Simulation summary

Q: What does r²SCAN+rVV10 give for Sr$_{2}$Pt$_{2}$Bi [C2/c, no. 15]?
A: The permittivity at 633 nm (ε1) is 6.2 and the permittivity at 633 nm (ε2) is 17.

Q: What does r²SCAN+rVV10 give for CsHoZnTe$_{3}$ [Cmcm, no. 63] (temp. 300 K)?
A: The lattice thermal conductivity is 1.2 W/(m K), the isotopically pure lattice thermal conductivity is 1.2 W/(m K), the lattice thermal conductivity in 100 nm grains is 0.93 W/(m K), the lattice thermal diffusivity is 1.0 mm²/s, the isochoric heat capacity is 1.15 MJ/(m³ K) and the heat capacity weighted anharmonic linewidth percent of frequency is 2.2.

Task: estimate the HSE06 result for an antimony-for-tellurium substitution in BaTe$_{2}$ [I4/mcm, no. 140].
Answer: transition level above valence band (0/-1) 0.24 eV and transition level below conduction band (0/-1) 0.88 eV

Task: estimate the r2SCAN result for Ir-193 Mossbauer data on Ca$_{15}$NiIr$_{4}$O$_{24}$ [P2, no. 3].
Answer: mean isomer shift against Ir metal -0.73 mm/s

Task: estimate the BEEF-vdW result for Cs2PdSe8 [I41/acd].
Answer: formation energy -0.52 eV per atom

As measured, InAs (F-43m) has a volume of 27.79 Å³/atom (diffraction).
Task: estimate the PBEsol result for InAs [P6$_{3}$/mmc, no. 194].
Answer: volume 22.8 Å³ per atom

Q: What does MACE-MPA-0 (machine-learned potential) give for Sc2SnSb [Cmcm] (remark: without LO-TO splitting)?
A: The highest zone-center phonon frequency is 223 cm⁻¹.

Task: estimate the HSE06 result for Mg on La's site in La2Ag2O2TeSe [P4mm] (site 1b at 0.5 0.5 0.6).
Answer: transition level above valence band (0/-1) 0.03 eV and transition level below conduction band (0/-1) 2.02 eV

Q: What does r²SCAN + SOC give for electrons in GaNb3O9 [Pmc21]?
A: The Seebeck coefficient at 600 K (doping 1e+18 per cm³) is -713 μV/K, the Seebeck coefficient at 600 K (doping 1e+19 per cm³) is -515 μV/K, the Seebeck coefficient at 600 K (doping 1e+20 per cm³) is -319 μV/K and the Seebeck coefficient at 600 K (doping 1e+21 per cm³) is -135 μV/K.

Q: What does r2SCAN give for InTi3Se6 [R-3]?
A: The resistivity at 300 K is 130.0 μΩ cm.

Q: What does r2SCAN give for Zr$_{10}$WSb$_{5}$ [I422, no. 97]?
A: The reflectance (450 nm) is 46 %, the reflectance (550 nm) is 50 %, the reflectance (633 nm) is 52 % and the reflectance (650 nm) is 52 %.

Task: estimate the r2SCAN result for HoPdBi [F-43m, no. 216] (temp. 300 K).
Answer: frequency below which heat is carried in 100 nm grains (50%) 67 cm-1 and frequency below which heat is carried in 100 nm grains (90%) 113 cm-1

Task: estimate the r2SCAN result for amorphous Fe48B30Co22 (remark: a learned potential made the glass).
Answer: density 7.403 g/cm³, mean coordination 11.93, mean bond length 2.401 Å and formation energy -0.027 eV/atom

Task: estimate the r2SCAN result for Pt$_{2}$SnGe [Pmmn, no. 59].
Answer: volume 18.6 Å³ per atom

Task: estimate the r2SCAN result for BiScIn$_{2}$O$_{6}$ [R3, no. 146] (temp. 600 K).
Answer: cubic forces at classical thermal displacements percent of harmonic 23, four phonon percent of heat carrying phonons scattering 12 and tunnelling percent of conductivity 28

Task: estimate the r²SCAN+rVV10 result for SbP$_{2}$ [C2/m, no. 12].
Answer: elastic constant (C46) -6.4 GPa